Calculated properties

At the DFT-PBEsol level, BaNiBr$_{6}$ (R$\bar{3}$m) shows an elastic constant C33 of 61.82 GPa, an elastic constant C44 of 16.38 GPa, a Poisson's ratio (Hill average) of 0.295, a longitudinal speed of sound in a polycrystal of 2.790 km/s, a transverse speed of sound in a polycrystal of 1.504 km/s and an elastic Debye temperature of 165.7 K.
According to DFT-r2SCAN, BaScTe$_{2}$F (P4/mmm) has an elastic constant C33 of 128.6 GPa, an elastic constant C44 of 26.60 GPa, a Poisson's ratio (Hill average) of 0.246, a longitudinal speed of sound in a polycrystal of 4.278 km/s, a transverse speed of sound in a polycrystal of 2.483 km/s and an elastic Debye temperature of 268.6 K.
At the DFT-r2SCAN level, Nb$_{2}$PtAl$_{3}$ (R$\bar{3}$m) shows an elastic constant C33 of 371.2 GPa, an elastic constant C44 of 118.0 GPa, a Poisson's ratio (Hill average) of 0.233, a longitudinal speed of sound in a polycrystal of 6.424 km/s, a transverse speed of sound in a polycrystal of 3.789 km/s and an elastic Debye temperature of 499.6 K.
At the MS2 level, Tl (P6$_{3}$/mmc) shows an elastic constant C33 of 60.6 GPa, an elastic constant C44 of 8.1 GPa and an elastic constant C66 of 3.9 GPa. In the lab, Tl (P63/mmc) shows a C33 of 52.8 GPa (single crystal, 300 K, ultrasonic pulse-echo), a C44 of 7.2 GPa (hexagonal, single crystal, 298 K) and a C66 of 2.7 GPa (hcp, 300 K).